Mg2Co5InB2 (space group P4/mbm); r2SCAN; bulk modulus B_0 143 GPa
La3ThN4 (space group Pm-3m); r2SCAN; bulk modulus B_0 147 GPa
LaCoRuP2 (space group I-4m2); r2SCAN; bulk modulus B_0 133 GPa
InPO2S2 (space group P1); PBEsol; bulk modulus B_0 19 GPa
Sr2MnO4 (space group I4/mmm); r²SCAN+U; bulk modulus B_0 138 GPa; vs observed: bulk modulus 129 GPa (layered perovskite, quoted from earlier high-pressure experiment)
MgNiGa2 (space group Cmcm); r2SCAN; bulk modulus B_0 95 GPa
C12H12BiBr3N2 (space group P-1); r²SCAN+rVV10; bulk modulus B_0 15 GPa
Zr4AlC2Sb (space group P-6m2); PBEsol; bulk modulus B_0 137 GPa